Task: estimate the r²SCAN+rVV10 result for AlGaS2Se (P-3m1).
Answer: volume 21.1 Å³/atom

Task: estimate the r2SCAN result for Al5Rh (I4/mcm).
Answer: volume 16.4 Å³/atom

Task: estimate the r2SCAN result for BeCN2 (Cmc21) (non-spin-polarized).
Answer: volume 7.5 Å³/atom

Q: What does r2SCAN give for CuGa4Pt2 (P4/mmm)?
A: The volume is 15.6 Å³/atom.

Task: estimate the PBEsol result for CaF6Th (Pmma).
Answer: volume 12.4 Å³/atom

Task: estimate the r2SCAN result for Au3Rb2 (Immm).
Answer: volume 29.2 Å³/atom
In the lab, Au3Rb2 (Immm) shows a volume of 28.51 Å³/atom (diffraction).

Q: What does r2SCAN give for Ag7Fe2O2Cl9 (I4/mmm)?
A: The volume is 20.8 Å³/atom.

Q: What does r²SCAN+rVV10 give for As3Ba2Mo3 (P-6m2)?
A: The volume is 23.9 Å³/atom.